First-principles data

Li2MoOsAl4 (P4/mmm, #123); r2SCAN; density 6.03 g/cm³; energy above competing phases 147 meV/atom; cohesive energy 4.14 eV/atom; states at Fermi level 0.48 per eV per atom
Mg2MnPCl3 (P3m1); r2SCAN; calculated band gap 0.6 eV
KCrO2 (P63mc, #186); PBE; volume 12 Å³/atom [expt.: KCrO2 (R-3m): volume = 11.97 Å³/atom (diffraction)]
AsH3 on a Si–Ge dimer of Si(100) at +2% strain; PySCF (PBE-D3); binding energy of the intact molecule 0.752 eV; barrier to moving the hydrogen 0.328 eV; binding energy of the split molecule 2.27 eV; energy released on splitting 1.52 eV
Th2SbO2 (I4/mmm, #139), (103) surface plane; r2SCAN; work function 2.8 eV
Sr5Ag6Te2 (R-3m, #166); PBE; volume 31 Å³/atom
P2H4Cl2 (Cm, #8); r2SCAN+D4; density 1.63 g/cm³; energy above competing phases 71 meV/atom
Sc4Rh7Si6 (Im-3m); PBE; density 6.83 g/cm³; energy above competing phases -24 meV/atom; cohesive energy 5.99 eV/atom; states at Fermi level 0.51 per eV per atom
ZrRuNiSi2 (I-4m2, #119); PBEsol; volume 14 Å³/atom
TaS2 (R-3m, #166); vdW-DF2; density of states within about 0.2 eV of the Fermi level 0.510 states/eV per atom
Li3Pd2Ag (P-3m1, #164); r2SCAN; resistivity at 300 K of a square wire 8 nm wide in r2SCAN 7.5 μΩ cm
MgTeO3 (R-3, #148); r2SCAN+rVV10; magnetic moment 0.0 μB/atom